GGA-PBE predicts that MnAl [P4/nmm] has a ρ<sub>calc</sub> of 5.40 g/cm³, an energy above the convex hull of competing phases of 65 meV atom⁻¹, an E<sub>coh</sub> per atom of 3.85 eV atom⁻¹ and a DOS at the Fermi level of 0.37 per eV per atom. When MnAl (τ (L1_0), P4/mmm) is measured, the density is 5.2 g/cm³.

isotropic Eliashberg theory in PBEsol predicts that Cu<sub>2</sub>SeTe [#99] has a T<sub>c</sub> (isotropic Migdal–Eliashberg) of 0.5 K.

r2SCAN+rVV10 gives Cl<sub>3</sub>RbSr [#140] a cell volume per atom of 33.2 Å³/atom.

DFT-LDA predicts that a neutral missing tantalum atom in MoS<sub>2</sub>Se<sub>2</sub>Ta [#187] (-3% biaxial strain in the (0001) plane of the ordered structure, 24-atom supercell, referenced to the pure elements) (remark: doubtful: it includes the strain energy of another functional's geometry) has a formation enthalpy of 2.88 eV.

DD-RSH-CAM with spin-orbit coupling predicts that GaLiO<sub>2</sub> [#33] has a computed band gap of 7.16 eV. In experiments on it, the band gap is 5.6 eV (orthorhombic).

PBE+D3 predicts that rock-salt CaSe (+1.2% biaxial strain parallel to (001)) has a cell volume per atom of 26.4 Å³/atom.

r²SCAN predicts that AlCdCsTe<sub>3</sub> [#20] has a total magnetic moment per atom of 0.00 Bohr magnetons per atom.

r²SCAN predicts that Co<sub>9</sub>Ni [#166] has a ρ<sub>calc</sub> of 9.14 g/cm³, an energy above the convex hull of competing phases of 22 meV atom⁻¹, an E<sub>coh</sub> per atom of 4.71 eV atom⁻¹ and a DOS at the Fermi level of 0.81 per eV per atom.

GGA-PBEsol gives BGeLiO<sub>4</sub> [#82] (pressurized to 3 GPa) a cell volume per atom of 9.7 Å³/atom. When BGeLiO4 (I-4) at ambient pressure is measured, the volume is 9.99 Å³/atom (diffraction).

PET-OMat-S (machine-learned potential) gives cristobalite-type BO<sub>4</sub>P (+0.5% biaxial strain parallel to (001)) an energy relative to the unstrained structure of 0.154 meV atom⁻¹ and a direction-averaged in-plane stress σ<sub>ip</sub> (positive for tension) of 0.452 GPa.

r2SCAN+U predicts that Mn<sub>2</sub>O<sub>6</sub>RhTi [#1] has a maximum local magnetic moment of 4.01 μ_B, a magnetization of 0.00 T and an energy of the lowest non-ferromagnetic order relative to the ferromagnetic state of -4.7 meV per magnetic atom.

r2SCAN+rVV10 predicts that Cl<sub>7</sub>Cu<sub>2</sub>Rb<sub>3</sub> [#68] has a ρ<sub>calc</sub> of 3.39 g/cm³, an energy above the convex hull of competing phases of -3 meV atom⁻¹ and an E<sub>coh</sub> per atom of 3.26 eV atom⁻¹.